| Compound | Symmetry | System | Theory | Result | experiment |
|---|---|---|---|---|---|
| C12H6Li2O4 | P21/c | holes | r2SCAN + spin-orbit coupling | Seebeck coefficient at 900 K (doping 1e+18 per cm³) 766 μV/K; Seebeck coefficient at 900 K (doping 1e+19 per cm³) 568 μV/K; Seebeck coefficient at 900 K (doping 1e+20 per cm³) 369 μV/K; Seebeck coefficient at 900 K (doping 1e+21 per cm³) 163 μV/K | - |
| BaCaV2O7 | C2 | - | DFT (r2SCAN) | shear modulus (Hill average) 23.88 GPa; Young's modulus (Hill average) 63.91 GPa; Poisson's ratio (Hill average) 0.338; longitudinal speed of sound in a polycrystal 5.184 km/s; transverse speed of sound in a polycrystal 2.562 km/s | - |
| Sc2Co7 | C2/m | - | DFT (r2SCAN) | field gradient Vzz (Sc) 2.57 ×10²¹ V/m²; field gradient's asymmetry (Sc) 0.04; quadrupole coupling size (Sc) 13.7 MHz; highest NQR line (Sc) 2.93 MHz | - |
| D024 HfPd3 | P63/mmc | - | r2SCANh | energy of formation -0.95 eV/atom | formation enthalpy = -354 kJ/mol |
| RbRu(NH3)6(ClO4)2Cl2 | R-3 | - | hybrid DFT (HSE06) | calculated band gap 2.78 eV | - |
| MgBe2Te3 | Cc | point defect I_{Te}, site 4a at 0.36 0.4 0.1 | r2SCAN+rVV10 with HSE06 band edges | zero phonon line (hole capture at charge 0) 2.33 eV; relaxation energy (hole capture at charge 0) 0.83 eV; mean phonon energy (hole capture at charge 0) 29 meV; lower bound on the Huang Rhys factor (hole capture at charge 0) 28.3; classical barrier to nonradiative capture (hole capture at charge 0) 0.67 eV; emission peak if radiative (hole capture at charge 0) 1.50 eV | - |
| barium pentafluoroaluminate (BaAlF5) | P212121 | - | DFT (r2SCAN) | electron density of states mass 0.50 m_e; effective density of conduction states at 300 K 8.9e+18 per cm³; distance to the next conduction band 0.64 eV; hole mass 15 m_e; hole density of states mass 12 m_e; effective density of valence states at 300 K 9.9e+20 per cm³ | - |
| Mg4NF5 | C2/m | at 300 K | DFT (r2SCAN) | median free path (heat carriers) 2.8 nm; median speed (heat carriers) 2.9 km/s; median lifetime (heat carriers) 0.90 ps | - |
| CH2HgN5 | P21/c | - | r2SCAN+rVV10 shifted to the HSE06 gap | onset of direct absorption at 1 per μm 4.63 eV; calculated onset above band gap 0.17 eV; onset of direct absorption at 10 per μm 4.81 eV; direct absorption at 589 nm 0.00 per μm; efficiency of an ideal solar cell 0.5 μm thick by direct absorption 0.0 % | - |
| IrCu11 | P-62m | - | DFT (r2SCAN) | energy of formation 0.04 eV/atom | - |
| BaMg2(PO4)2 | R-3 | holes | r2SCAN + spin-orbit coupling | highest power factor over relaxation time (300 K) 15 ×10¹⁰ W/(m K² s); highest power factor over relaxation time (600 K) 23 ×10¹⁰ W/(m K² s); highest power factor over relaxation time (900 K) 23 ×10¹⁰ W/(m K² s) | - |
| Cs2La6N2Te7 | C2/m | - | r2SCAN+rVV10 | volume 37.3 Å³/atom | - |
| AgInGeSe4 | I-4 | at 600 K | r2SCAN+rVV10 | cubic forces at classical thermal displacements percent of harmonic 28; four phonon percent of heat carrying phonons scattering 24; tunnelling percent of conductivity 9 | - |
| Zr2MoCu | Fm-3m | - | DFT (r2SCAN) | states at the Fermi level per eV per atom of its element (Zr 4d) 0.73; states at the Fermi level per eV per atom of its element (Mo 4d) 0.60; states at the Fermi level per eV per atom of its element (Cu 3d) 0.16 | - |
| Cs4NaCr3Br12 | Im-3m | - | DFT (r2SCAN) | Curie temperature 351 K; mean field temperature 526 K; Curie Weiss temperature 526 K; magnon bandwidth 141 meV | - |
| SrCa2N2 | P-3m1 | holes | r2SCAN + spin-orbit coupling | highest power factor over relaxation time (300 K) 19 ×10¹⁰ W/(m K² s); highest power factor over relaxation time (600 K) 41 ×10¹⁰ W/(m K² s); highest power factor over relaxation time (900 K) 51 ×10¹⁰ W/(m K² s) | - |